First-principles data

An isolated sheet of ZrSSe (180°-twisted bilayer, S-on-Zr stacking) was studied in PBE+D3(BJ), where its interlayer binding energy of the bilayer equals 0.382 J/m2.
Within r²SCAN+rVV10, In2Hg3Se6 (No. 146) is found to have a magnetic moment of 0.0 μ_B/atom.
Cs4TeS5 (No. 8) was studied in HSE06, where its calculated E_gap equals 2.3 eV.
In the lab, SiC (F-43m) shows a C44 of 256 GPa (β, single crystal, 298 K), a Poisson's ratio of 0.19 (β), a microindentation hardness of 2500 kgf/mm² (β, cubic), a longitudinal speed of sound of 11.2 km/s (cubic) and a Debye temperature of 1200 K (3C). In the lab, SiC (phase not stated) shows a transverse speed of sound of 7485 m/s, or 7.485 km/s (ceramic). Within PBEsol, 3C-SiC is found to have a C44 of 243.6 GPa, a Poisson's ratio (Voigt–Reuss–Hill average) of 0.171, an empirical Vickers hardness estimate of 28.26 GPa, a polycrystalline P-wave velocity of 12.10 km s⁻¹, a vt (polycrystal) of 7.623 km s⁻¹ and an elastic-constant Debye temperature TD of 1147 K.
Within HSE06, CuSiO2F2 (No. 74) is found to have a calculated E_gap of 4.5 eV.
Within r²SCAN+rVV10, Ag3Li2KS3 (No. 182) is found to have a ρ of 4.20 g cm⁻³ and a cohesion energy of 3.30 eV/atom.
CaCuO2Br (I4mm) was studied in r²SCANh, where its ρ equals 4.23 g cm⁻³.
ZnIn2Se4 (Amm2) was studied in r²SCAN, where its me* equals 0.14 mₑ.
YCuAs2 (P4/nmm) was studied in PBE, where its magnetic moment equals 0.0 μ_B/atom.
delta-YH2 (No. 225) was studied in PBEsol, where its resistivity of a square wire of width 8 nm at 300 K equals 23.2 μΩ·cm.
Within PET-OMAD-S (machine-learned potential), NiTiSi (No. 216) is found to have a GH of 96.23 GPa, a Hill-averaged Young's modulus of 239.0 GPa, a C11 of 277.6 GPa, a C12 of 92.55 GPa, a C44 of 98.81 GPa and a Poisson's ratio (Voigt–Reuss–Hill average) of 0.242.
Within r²SCAN, Co2P (No. 225) is found to have a lowest optical phonon frequency at Γ (imaginary shown as negative) of 312.5 cm⁻¹, an e-ph coupling constant of 0.164 and an electron mean free path λ (300 K) of 18.13 nm.
TaInBa2O6 (No. 225) was studied in r²SCAN, where its magnetic moment equals 0.0 μ_B/atom.
USbP (No. 129) was studied in r²SCAN, where its maximum local magnetic moment equals 2.01 Bohr magnetons, its Js equals 0.00 T, its magnitude of the spin polarisation of the Fermi-level density of states equals 0.0 % and its E(lowest non-FM order) − E(FM) equals -9 meV per magnetic atom.
Al11W2Ta2 (No. 12) was studied in r²SCAN, where its root-mean-square band velocity at EF equals 2.11 10⁵ m/s.
In the lab, YbS (Fm-3m) shows a density of 7.38 g/cm³. rock-salt YbS (Fm-3m) was studied in HSE06, where its calculated min. direct gap equals 1.24 eV and its ρ equals 7.33 g cm⁻³.
Within r²SCAN, SnAgTeI (No. 156) is found to have a volume of 34 Å³/atom.
MoVO5 (No. 85) (double counting: following, kelvin: 600) was studied in PBEsol+DMFT at 600 K, where its proportion of states on the magnetic ions at the poorer edge of the DMFT band gap, defined as 0 if the gap is absent or set by a broad band equals 41 %.
Within r²SCAN, Au2Na (No. 227) is found to have an electrical resistivity at 300 K of 11 μΩ·cm.
GaAl2P2As (No. 119) was studied in r²SCAN (remark: doubtful), where its me* equals 0.34 mₑ.
Within HSE06, AlCuSi2As4 (No. 7) is found to have a calculated min. direct gap of 0.64 eV.
CuAlSi (F-43m) was studied in LDA, where its volume equals 14 Å³/atom.
vacancy-ordered double perovskite PdCs2Br6 was studied in r²SCAN+rVV10, where its ρ equals 4.80 g cm⁻³, its E_hull (compound itself excluded from the hull) equals -57 meV atom⁻¹ and its cohesion energy equals 2.85 eV/atom.
BaMg4Ge2 (P42/mnm) was studied in r²SCAN, where its formation energy equals -0.4 eV/atom.
TiCuCs3S4 (No. 13) (temperature: 300) was studied in Boltzmann equation in r²SCAN, where its directionally averaged lattice thermal conductivity κL at 300 K from the r2SCAN phonon BTE equals 0.44 W/(m K).
In experiments on MgSiO3 (enstatite, Pbca) at ambient pressure, the band gap is 8.8 eV (300 K, normal-incidence specular reflectance). akimotoite (MgSiO3) (P = 9 GPa) was studied in GLLB-SC, where its calculated E_gap equals 10.4 eV.
Within PBE+D3(BJ), an isolated sheet of NbSSe (No. 160) (2-layer stack) is found to have a cleaving energy of 0.6 J/m2.
Measurements on AgSbF6 (Ia-3) find a volume of 14.93 Å³/atom (diffraction). Within r²SCAN, AgSbF6 (No. 148) is found to have a volume of 16 Å³/atom.
Within PBE, the (11-20) surface of BaIr (P63/mmc) is found to have an electron work function of 2.5 eV.
Experimentally, bulk Ge2Sb2Te5 (alloy, P-3m1) has an optical gap of 0.57 eV (optical measurement). the Ge2Sb2Te5 (010) surface (No. 8) (film 6.0 angstroms in thickness) was studied in LAK, where its calculated minimum vertical band gap equals 0.414 eV.
Within r²SCAN, NaYSe2 (R-3m) is found to have an energy change ΔE on giving off solid Se of 3.97 eV/atom and a weight loss as selenium in the first decomposition step of 29.3 %.
VNbK2N4 (No. 51) was studied in r²SCAN+rVV10, where its formation energy equals -1.0 eV/atom.